Computed values

## TaC, (110) film, about 8 Å thick, with Zr for the outermost Ta
PW91 results
work function: 3.2 eV

## orthorhombic Mn2CrCl6 (Pnnm)
r2SCAN+U+rVV10 results
density: 3.13 g/cm³
energy above competing phases: 20 meV/atom

## cubic C (Fd-3m), -1.6% biaxial strain in the (001) plane
PBE0@PBE results
calculated smallest direct gap: 7.528 eV
experiment: unstrained C (diamond, Fd-3m): smallest direct gap = 7.4 eV (300 K)

## BiScSe3 (Pnma)
r2SCAN+rVV10 results
net magnetic moment: 0.0 μB/atom

## 10^20.22 cm⁻³ Ga-doped Ge–50 at.% Si grown at a temperature of 600 °C
r2SCAN results
remark: an upper limit
log10 of the compensating charge per cm³: 12

## trigonal Ta2NbTiN4 (P3m1), +0.5% biaxial strain in the (0001) plane
PBEsol results
volume: 10 Å³/atom

## cubic Rh3Sb2S2 (I213)
r2SCAN results
density: 7.80 g/cm³
energy above competing phases: 168 meV/atom
cohesive energy: 4.34 eV/atom
states at Fermi level: 0.33 per eV per atom

## orthorhombic YScS3 (Pnma)
HSE06 results
volume: 21 Å³/atom

## monoclinic TbLuW2C3 (Cm)
PET-OMat, quasi-harmonic to first order, on a structure that the potential relaxed and DFT didn't results
mean linear thermal expansion at 300 K by a learned potential: 5.5 10⁻⁶/K
mean linear thermal expansion from 300 to 1000 K by a learned potential: 6.3 10⁻⁶/K
mean Grüneisen parameter at 300 K by a learned potential: 1.18
thermal pressure coefficient at 300 K by a learned potential: 2.69 MPa/K

## cubic Na3SeF (Pm-3m)
a symmetry test for piezoelectricity results
size of the longitudinal piezoelectric coefficient d along c: 0.0 pC/N
largest coupling of a longitudinal thickness vibration: 0.0 %
largest longitudinal piezoelectric strain coefficient: 0.0 pC/N
largest longitudinal piezoelectric stress coefficient: 0.00 C/m²
largest longitudinal piezoelectric voltage coefficient: 0 mV m/N
hydrostatic piezoelectric coefficient: 0.0 pC/N

## RbN3 (P4/mmm), at 12 GPa
PBEsol results
mean electron effective mass: 0.54 m_e

## Tl3ScF6 (Cc)
DD-r2SCANH with spin-orbit coupling results
excess of the least direct gap over the band gap by DD-r2SCANH: 0.05 eV

## tetragonal Ca3Ir (P42/mnm)
r2SCAN results
density: 4.38 g/cm³
cohesive energy: 3.57 eV/atom
states at Fermi level: 0.51 per eV per atom

## monoclinic TaSnS4 (P2/m), 2D sheet, 2 layers
PBE+D3(BJ) results
cleavage energy: 0.4 J/m2

## rhombohedral AsSbSTe2 (R3m), 2D sheet, 2 layers
PBE0@PBE results
calculated smallest direct gap: 1.442 eV

## zinc-blende AlAs (F-43m), +1.6% biaxial strain in the (111) plane
HSE03 results
calculated smallest direct gap: 2.308 eV
experiment: unstrained AlAs (zincblende, F-43m): smallest direct gap = 3.03 eV (300 K, excitonic gap, high impurity content, photoluminescence)

## monoclinic BiSb3SeTe5 (Cm), 2D sheet, 1 layer
PET-MAD-S 1.6+D3(BJ) (machine-learned potential) results
cleavage energy: 0.3 J/m2

## zabuyelite (Li2CO3)
HSE06+D3 results
net magnetic moment: 0.0 μB/atom

## hexagonal RuIr (P-6m2)
r2SCAN results
formation energy: 0.0 eV/atom

## rhombohedral K3(CO3)F (R3m)
HSE06 results
calculated band gap: 5.7 eV

## Ni2In-type Rb2S (P63/mmc)
r2SCAN+rVV10 results
volume: 32 Å³/atom
experiment: Rb2S (Fm-3m): volume = 37.31 Å³/atom (diffraction)

## orthorhombic Pb2TiSnO6 (Pmm2)
PBE results
hole mass (harmonic mean over directions): 0.636 m_e

## cubic NbTe (Fm-3m), wavelength: 633, thickness: 10
r2SCAN results
least plasma energy over polarisations: 6.74 eV
reflectance at 633 nm: 79 %
plasmonic quality −ε1/ε2 at 633 nm: 1.46
lightness L*: 89
redness a*: -3
yellowness b*: 13

## monoclinic CdSnAsP (Cc)
PBEsol results
elastic Debye temperature: 250.1 K